Calculated properties

With r2SCAN+rVV10, we obtain for monoclinic Cu2(NO3)4·5H2O in C2/c an elastic modulus c46 of -0.6 GPa.
With r2SCAN meta-GGA, we obtain for monoclinic IrPt2Ge4 in C2/m a minimum Ge–Ge interatomic distance of 2.50 Å, a minimum Ir–Ge interatomic distance of 2.50 Å and a minimum Pt–Ge interatomic distance of 2.50 Å.
Calculations on orthorhombic BaMnNiSbAs in C2221 with HSE06 hybrid DFT (remark: doubtful) yield a ΔH_f of -0.72 eV/atom.
With MS2, we obtain for L12 Fe3Pt in Pm-3m a ΔH_f of -0.12 eV/atom.
With r2SCAN meta-GGA, we obtain for orthorhombic scandium oxyfluoride in Pnma an electron effective mass of 2.80 m₀.
With DFT (PBEsol), we obtain for triclinic In4ZrTe4 in P-1 (+2% uniaxial strain along [001]) a strain energy of 1.602 meV per atom and a longitudinal stress in uniaxial tension (+) or compression (−) of 0.818 GPa.
With r2SCAN meta-GGA, we obtain for orthorhombic Y3Zn2In9 in Immm a partial DOS of Y 4d states at E_F per eV and Y atom of 0.51, a partial DOS of Zn 3d states at E_F per eV and Zn atom of 0.008, a partial DOS of In 5s states at E_F per eV and In atom of 0.069 and a partial DOS of In 5p states at E_F per eV and In atom of 0.16.
With r2SCAN with HSE06 band edges, we obtain for substitutional Ni on the Cd site in monoclinic Ag2CdSiSe2S2 in C2 an emission bandwidth at 300 K for hole capture by a center of charge -1 of 0.32 eV.
Calculations on AgAu3Al in P21/c with r2SCAN meta-GGA yield a ΔH_f of -0.17 eV/atom.
Calculations on BaCrO4 in I41/a (at 10 GPa) with DFT (PBEsol) yield a mean atomic volume of 13.7 Å3/atom. In experiments on BaCrO4 (Pnma) at ambient pressure, the volume is 15.38 Å³/atom (diffraction).
With r2SCAN+U, we obtain for orthorhombic AgCoPaO4 in Imma a ΔH_f of -2.28 eV/atom.
Calculations on Sr2FeTcO6 in I4/m with r2SCAN+U yield a V_zz at the Sr nucleus of -2.43 ×10²¹ V/m², an EFG asymmetry parameter η at the Sr site of 0.00, a Sr quadrupolar coupling constant C_Q (absolute value) of 17.9 MHz, a highest NQR transition frequency for Sr of 2.99 MHz, a V_zz at the Fe nucleus of 0.58 ×10²¹ V/m² and an EFG asymmetry parameter η at the Fe site of 0.00.